Crystal	Symmetry	System	experimental value	Functional	Result
ZnC6H2O4N2·2H2O	P-1, No. 2	-	-	r²SCAN+rVV10 and r²SCAN	αe 3.23; polaron binding energy E_pol (electron) 184 meV; electron effective mass including polaronic renormalisation 3.6 m_0; Frohlich coupling strength for holes 3.71; stabilisation energy of the hole polaron 216 meV; hole effective mass including the polaron correction 6.2 m_0
Ba3Lu4O9	R3, No. 146	-	volume = 16.24 Å³/atom (diffraction)	r²SCAN	cell volume per atom 16.1 Å^3/atom
calcium oxide (100)/cesium lead fluoride (100)	-	-	-	r²SCAN+rVV10	interface separation energy 0.792 J m-2; shortest distance across the interface 2.30 Å; interface dipole Δ -0.604 eV
Y3Ni2B2N3	I4/mmm, No. 139	-	-	r²SCAN	EFG Vzz (Ni) 0.44 ×10²¹ V/m²; EFG asymmetry parameter η at the Ni site 0.00; absolute value of the nuclear quadrupole coupling constant of nickel 1.74 MHz; highest-frequency Ni NQR line 0.868 MHz; EFG Vzz (B) -1.50 ×10²¹ V/m²; EFG asymmetry parameter η at the B site 0.00
Dy2RhSi3	P63/mmc	-	-	r²SCAN	plasma energy ħω_p 2.76 eV; square root of the mean-square Fermi velocity 4.79 ×10⁵ m/s; electrical resistivity times electron MFP 33.5 ×10⁻¹⁶ Ω m²; minimum unscreened plasma frequency 2.70 eV; largest principal plasma frequency 2.79 eV; resistivity scaling figure of merit ρλ for the best axis 30.9 ×10⁻¹⁶ Ω m²
YAl2	P6/mmm, No. 191	(0001) plane strained biaxially by -1%	-	LDA	frequency of the lowest Γ-point optical mode (negative values denote imaginary frequencies) 150.9 cm-1
BaSr2Sc4O9	R-3m, No. 166	-	-	HSE06	cell volume per atom 14.0 Å^3/atom
Ti6InSb2	P-62m, No. 189	-	-	r²SCAN	plasma energy ħω_p 1.94 eV; square root of the mean-square Fermi velocity 2.45 ×10⁵ m/s; electrical resistivity times electron MFP 33.8 ×10⁻¹⁶ Ω m²; minimum unscreened plasma frequency 1.28 eV; largest principal plasma frequency 2.83 eV; resistivity scaling figure of merit ρλ for the best axis 16.4 ×10⁻¹⁶ Ω m²
Cs2AgInCl6 double perovskite	Fm-3m, No. 225	positive charge carriers (holes)	-	r²SCAN with spin–orbit coupling	S (900 K, doping 1e+18 cm⁻³) 744 uV/K; S (900 K, doping 1e+19 cm⁻³) 546 uV/K; S (900 K, doping 1e+20 cm⁻³) 348 uV/K; S (900 K, doping 1e+21 cm⁻³) 148 uV/K
MgHg2Zn2S5	C2221	-	-	LDA	hole effective mass (harmonic mean over directions) 0.321 m_0
La2Ni4Sn3Ge	P-4m2, No. 115	-	-	r²SCAN	shortest Ni–Ge distance 2.50 Å; shortest Ni–Sn distance 2.50 Å; shortest La–Ni distance 3.34 Å
Fr2CuCrS4	Fddd	-	-	r²SCAN+rVV10	total DOS at the Fermi energy calculated with SOC 0.49 per eV per atom